| crystal | space group | theory | remark | result | lab value |
|---|---|---|---|---|---|
| Tl3ThF7 | No. 8 | r2SCAN | - | energy above hull 40 meV/atom; cohesive energy 4.72 eV/atom; density 7.09 g/cm³; formation energy with spin-orbit coupling -2.998 eV/atom | - |
| CeTaO4Br | No. 12 | r2SCAN | - | energy above hull 89 meV/atom; cohesive energy 6.49 eV/atom; density 6.01 g/cm³; formation energy with spin-orbit coupling -2.976 eV/atom | - |
| MnMo2Cl10 | No. 2 | r2SCAN+U+rVV10 | - | energy above hull 15 meV/atom; density 3.12 g/cm³ | - |
| HfTeSe | No. 12 | r2SCAN+rVV10 | - | energy above hull 4 meV/atom; cohesive energy 5.22 eV/atom; density 7.53 g/cm³; formation energy with spin-orbit coupling -1.256 eV/atom | - |
| C3H10NI | P21/m | r2SCAN+rVV10 | - | energy above hull 84 meV/atom; cohesive energy 3.76 eV/atom; density 2.07 g/cm³; formation energy with spin-orbit coupling -0.242 eV/atom | - |
| VSbO4 | No. 14 | r2SCAN | - | energy above hull 0.0 meV/atom; cohesive energy 5.17 eV/atom; density 5.95 g/cm³; formation energy with spin-orbit coupling -2.067 eV/atom | VSbO4 (P42/mnm): density = 5980 kg/m³ |
| BaNiNpS3 | No. 63 | r2SCAN | - | energy above hull 0.0 meV/atom; cohesive energy 5.15 eV/atom; density 6.44 g/cm³; formation energy with spin-orbit coupling -1.818 eV/atom | - |
| KAuBr4 | No. 14 | r2SCAN+rVV10 | - | energy above hull 0.0 meV/atom; cohesive energy 2.61 eV/atom; density 4.92 g/cm³; formation energy with spin-orbit coupling -0.836 eV/atom | density = 4.84 g/cm³ (pycnometry), formation enthalpy = -486.1 kJ/mol (isoperibol solution calorimetry) |
| Ba2AgP | R3m | r2SCAN+rVV10 | - | energy above hull 136 meV/atom; cohesive energy 3.54 eV/atom; density 4.57 g/cm³ | - |
| SrMg(SO4)2 | No. 148 | r2SCAN | - | energy above hull 20 meV/atom; cohesive energy 4.93 eV/atom; density 3.58 g/cm³ | - |
| KBi3O4I2 | No. 38 | r2SCAN | - | energy above hull 17 meV/atom; cohesive energy 3.48 eV/atom; density 7.15 g/cm³; formation energy with spin-orbit coupling -1.183 eV/atom | - |
| AgPaVS4 | No. 74 | r2SCAN | - | energy above hull 0.0 meV/atom; cohesive energy 5.02 eV/atom; density 5.65 g/cm³; formation energy with spin-orbit coupling -1.350 eV/atom | - |
| LiNd2FeO6 | No. 148 | r2SCAN+U | 4f levels left out | energy above hull 0.0 meV/atom; density 6.79 g/cm³; net moment without 4f moments 0.00 μB per formula unit | - |
| TlAg3Cl2F6 | No. 12 | r2SCAN | - | energy above hull 48 meV/atom; cohesive energy 2.85 eV/atom; density 5.67 g/cm³; formation energy with spin-orbit coupling -1.291 eV/atom | - |
| Cu2NiBr8 | No. 2 | r2SCAN+U+rVV10 | - | energy above hull 74 meV/atom; density 4.69 g/cm³ | - |
| Tl6PuBr8 | No. 162 | r2SCAN+U | - | energy above hull 71 meV/atom; density 6.47 g/cm³ | - |